{"compound": "ZnBN", "space_group": "P6̄m2", "method": "r2SCAN+rVV10", "smallest eigenvalue of the plasma frequency tensor [eV]": 3.20, "solar absorptance αs (flat surface) [%]": 48, "−ε1/ε2 at 633 nm": 0.00, "633 nm reflectivity [%]": 4}
{"compound": "MgZnO₂", "space_group": "P4/mmm", "system": "biaxially strained by +2.4% in the (110) plane", "method": "DFT-PBEsol", "mean atomic volume [Å³ per atom]": 10}
{"compound": "PdAu", "space_group": "P4/nmm", "method": "SevenNet-l3i5 (machine-learned potential)", "mean atomic volume [Å³ per atom]": 17}
{"compound": "M-YTaO₄", "space_group": "C2/c", "method": "r2SCAN+rVV10", "heat of formation [eV/atom]": -3.6, "measured": "formation enthalpy -2067 kJ/mol (powder, 298 K, oxide melt solution calorimetry)"}
{"compound": "graphite (C)", "space_group": "P63/mmc", "system": "sheet, 1 layer", "method": "vdW-DF-cx", "cleaving energy [J m-2]": 0.5}
{"compound": "NaYGe2N4", "space_group": "I-4", "method": "a calculation of effective masses (r2SCAN on LDA's structure, without spin-orbit coupling)", "minimum eigenvalue of the hole effective-mass tensor [m0]": 0.49, "hole effective mass in the heaviest direction [m0]": 2.45, "hole density-of-states effective mass [m0]": 1.55, "VB1–VB2 splitting at the VBM [eV]": 0.77, "minimum VB1–VB2 splitting over states near the VBM [eV]": 0.66}
{"compound": "KClF₄", "space_group": "I4/mcm", "system": "start: r²SCAN", "method": "G₀W₀@r2SCAN", "G0W0-corrected r2SCAN minimum direct band gap [eV]": 8.07, "ΔEg (direct minus fundamental, G0W0 from r²SCAN) [eV]": 0.05}
{"compound": "FeClF₂", "space_group": "P42₁2", "method": "r2SCAN+rVV10", "theoretical density [g/cm^3]": 3.23, "energy relative to competing phases [meV per atom]": 55, "E_coh per atom [eV/atom]": 4.09}